DFT results

## copper selenophosphate (Cu3PSe4) (Pmn21), zinc substituting for copper (Zn_Cu), Wyckoff 2a (0, 0.15, 0), at the chemical potential limit that most favors the defect
r2SCAN with HSE06 band edges results
formation energy with Fermi level at valence band top (charge +1): 0.35 eV

## GeAs2O4 (P21/c), selenium substituting for arsenic (Se_As), 4e (0.38, 0.14, -0.0)
r2SCAN with HSE06 band edges results
zero phonon line (electron capture at charge +1): 2.01 eV
classical barrier to nonradiative capture (electron capture at charge +1): 0.03 eV

## Pd5Ag2Au5 intermetallic (P-4m2), (113) slab
DFT-r2SCAN results
surface energy: 1.20 J/m²

## NbRuSn intermetallic (P-62m)
DFT-r2SCAN results
reflectance (450 nm): 58 %
reflectance (550 nm): 57 %
reflectance (633 nm): 55 %
reflectance (650 nm): 55 %

## MnNiRhIn intermetallic (F-43m)
DFT-r2SCAN results
reflectance (450 nm): 44 %
reflectance (550 nm): 46 %
reflectance (633 nm): 52 %
reflectance (650 nm): 53 %

## strontium gallium iridium oxide Sr3GaIrO7 (Cm)
DFT-r2SCAN results
volume: 13.2 Å³ per atom

## MnZrF8 (Cmmm)
DFT-r2SCAN results
bulk modulus: 59 GPa

## magnesium tin oxide MgSnO2 (I4mm), biaxially strained by +0.5% in the (100) plane
PET-OMat-S+D3(BJ) (machine-learned potential) results
remark: without LO-TO splitting
highest zone-center phonon frequency: 568 cm⁻¹

## MgNb2O4 (Pmma)
r2SCAN+rVV10 with independent particles and HSE06's gap, where absorption reaches 1 per μm results
remark: by direct transitions alone, 0.14 eV above the indirect gap
photon energy at which absorption reaches 1 per μm: 2.15 eV

## lithium sodium silver iodide LiNaAg2I4 (I-42m)
DFT-HSE06 results
calculated band gap: 3.53 eV

## bismuth indium telluride BiIn2Te4 (P4/nnc), negative charge carriers (e⁻)
r2SCAN+SOC results
remark: The undoped crystal's own electrons and holes change the coefficient by 10 μV/K or more up to 10¹⁸ per cm³ at 600 K and up to 10¹⁹ at 900 K, and the second set's often at heavier doping and lower temperature too. Those values, of which some even have their sign reversed, hang on the gap, and on giving electrons and holes the same relaxation time. r2SCAN usually makes a gap too narrow. HSE06 gives these bands a gap of 1.17 eV
Seebeck coefficient at 600 K (doping 1e+18 per cm³): -700 μV/K
Seebeck coefficient at 600 K (doping 1e+19 per cm³): -515 μV/K
Seebeck coefficient at 600 K (doping 1e+20 per cm³): -316 μV/K
Seebeck coefficient at 600 K (doping 1e+21 per cm³): -116 μV/K

## Ni5GeAs2 (Immm)
DFT-r2SCAN results
states at the Fermi level: 0.63 per eV per atom

## BaLaS2H (P4/nmm)
PET-MAD-S 1.6 (machine-learned potential) results
formation energy: -1.93 eV per atom

## CsGeBiBr6 (P312), tellurium substituting for bromine (Te_Br), site fraction 1/18
DFT-PBEsol results
substitution energy: 2.28 eV

## YAu2GaAl intermetallic (P4/nmm)
DFT-r2SCAN results
lattice constant a: 4.277 Å
lattice constant c: 10.65 Å
density: 9.876 g/cm³
mean distance to the nearest neighbour: 2.664 Å
shortest distance from Y to its first shell of neighbours: 3.238 Å
longest distance from Y to its first shell of neighbours: 3.454 Å

## Na3Sc3CrTe8 (R-3m)
r2SCAN+rVV10 results
sizes of spin moments (with spin-orbit coupling, Cr): 3.16 μB
net spin moment (with spin-orbit coupling): 2.83 μB per formula unit

## monolayer Sb2Te3 on Mg(0001)
r2SCAN+rVV10 with HSE06 band edges results
remark: this method failed a lab check: a barrier's change between two contacts, against spectra
electron barrier: -0.417 eV
hole barrier: 1.15 eV

## Tl2Dy2ZrSe6 (C2/m)
r2SCAN+rVV10 shifted to the HSE06 gap results
remark: 4f levels left out
calculated onset above band gap: 0.71 eV
onset of direct absorption at 10 per μm: 2.72 eV
direct absorption at 589 nm: 0.00 per μm
efficiency of an ideal solar cell 0.5 μm thick by direct absorption: 11.6 %

## VCu2Au3 intermetallic (P4/mmm)
DFT-r2SCAN results
states at Fermi level with spin-orbit coupling: 0.38 per eV per atom

## ScCd7 intermetallic (Cmcm)
DFT-r2SCAN results
plasma frequency: 4.33 eV
rms Fermi velocity: 6.08 ×10⁵ m/s
resistivity times mean free path: 17.5 ×10⁻¹⁶ Ω m²
lowest plasma frequency: 4.25 eV
highest plasma frequency: 4.46 eV
resistivity times mean free path along best axis: 16.8 ×10⁻¹⁶ Ω m²

## NaClF2 (P63/mmc)
r2SCAN+SOC results
valence spin splitting: 0.00 meV
valence spin splitting coefficient α: 0.00 eV Å
conduction spin splitting: 0.00 meV
conduction spin splitting coefficient α: 0.00 eV Å

## HfRuNiAl intermetallic (F-43m)
DFT-r2SCAN results
density of states within about 0.2 eV of the Fermi level: 0.630 states/eV per atom
mean Fermi velocity: 4.113 10⁵ m/s

## Zr3Ga (I4/mmm)
DFT-r2SCAN results
plasma frequency: 3.87 eV
rms Fermi velocity: 3.79 ×10⁵ m/s
resistivity times mean free path: 13.5 ×10⁻¹⁶ Ω m²
lowest plasma frequency: 2.62 eV
highest plasma frequency: 4.36 eV
resistivity times mean free path along best axis: 11.0 ×10⁻¹⁶ Ω m²

## hafnium trisulfide (HfS3) (Cmcm), interstitial hydrogen (H_i)
r2SCAN+rVV10 with HSE06 band edges results
remark: further charges may be stable
zero phonon line (hole capture at charge 0): 0.97 eV
classical barrier to nonradiative capture (hole capture at charge 0): 0.00 eV

## AlSbO4 (Cmmm), at 600 K
DFT-r2SCAN results
median speed (heat carriers along the worst direction): 3.2 km/s
median lifetime (heat carriers along the worst direction): 5.9 ps

## wolframite-type indium niobate, niobium vacancy (V_Nb)
r2SCAN with HSE06 band edges results
remark: further charges may be stable
zero phonon line (electron capture at charge -4): 2.17 eV
relaxation energy (electron capture at charge -4): 1.26 eV
mean phonon energy (electron capture at charge -4): 46 meV
lower bound on the Huang Rhys factor (electron capture at charge -4): 27.5
classical barrier to nonradiative capture (electron capture at charge -4): 0.17 eV
emission peak if radiative (electron capture at charge -4): 0.92 eV

## CoZnIn intermetallic (Pmmm)
DFT-r2SCAN results
bulk modulus: 93 GPa

## HfAu3Al intermetallic (Pm-3m)
DFT-r2SCAN results
volume: 17.9 Å³ per atom

## lead(IV) sulfide (PbS2) (I4/mcm), hole carriers
HSE06+SOC results
highest power factor over relaxation time (300 K): 1.7 ×10¹⁰ W/(m K² s)
highest power factor over relaxation time (600 K): 5.9 ×10¹⁰ W/(m K² s)
highest power factor over relaxation time (900 K): 23 ×10¹⁰ W/(m K² s)

## A15 V3Ge (Pm-3n)
DFT-PBEsol results
isotropic shear modulus: 48.1 GPa
isotropic Young's modulus: 134 GPa
isotropic Poisson's ratio: 0.389
elastic constant C11: 252 GPa
elastic constant C12: 176 GPa
elastic constant C13: 176 GPa
observed: C11 = 296.6 GPa (single crystal, 300 K, ultrasonic pulse technique), C12 = 104.2 GPa (single crystal, 300 K, ultrasonic pulse technique)

## orthorhombic copper zinc silicon selenide, hole carriers
r2SCAN+SOC results
remark: The undoped crystal's own electrons and holes change the coefficient by 10 μV/K or more up to 10¹⁸ per cm³ at 900 K, and the second set's often at heavier doping and lower temperature too. Those values hang on the gap, and on giving electrons and holes the same relaxation time. r2SCAN usually makes a gap too narrow. HSE06 gives these bands a gap of 1.64 eV
highest power factor over relaxation time (300 K): 6.0 ×10¹⁰ W/(m K² s)
highest power factor over relaxation time (600 K): 22 ×10¹⁰ W/(m K² s)
highest power factor over relaxation time (900 K): 38 ×10¹⁰ W/(m K² s)

## C12H12AgN5O5S (P-1)
r2SCAN+rVV10 results
mean Bader charge (Ag): 0.67 e
mean Bader charge (C): 0.24 e
mean Bader charge (O): -0.85 e
mean Bader charge (N): -0.62 e
mean Bader charge (H): 0.28 e
mean Bader charge (S): 0.39 e